Computed values

Formula & Symmetry & System & Method & Remark & Atomic volume [Å3/atom] & expt. \\
\hline
rock-salt HoSe & - & - & r2SCAN & - & 23.2 & volume = 22.91 Å³/atom (diffraction) \\
Rb$_{2}$NaAgTiSe$_{4}$ & #21 & - & LDA & - & 28.5 & - \\
BaZnBiSb & #139 & - & PBEsol & - & 29.8 & - \\
WTaC$_{2}$ & #25 & - & r2SCAN & - & 10.9 & - \\
NiAgAu & #129 & - & r2SCAN & - & 15.1 & - \\
ScGe$_{2}$TaO$_{8}$ & #82 & - & r2SCAN+D3(BJ)-ATM & - & 9.9 & - \\
CuInSn$_{2}$O$_{6}$ & #146 & - & PBEsol & - & 12.3 & - \\
HfZrSi & #69 & - & r2SCAN & - & 18.9 & - \\
Mg3Zn3S5Se & P1 & -2.4% uniaxial strain along [100] & HSE06 & - & 21.6 & - \\
Ba$_{2}$Ca$_{2}$Sb$_{2}$F & #139 & - & r2SCAN+rVV10 & - & 30.6 & - \\
Bi2O1.875S1.125 & P21/c & random alloy & r2SCAN & The cell didn't keep the structure that is given, since its atoms moved up to 2.2 Å from their sites, so its values are those of a distorted form & 21.5 & - \\
Li$_{3}$AcAsP & #12 & - & HSE06 & - & 19.6 & - \\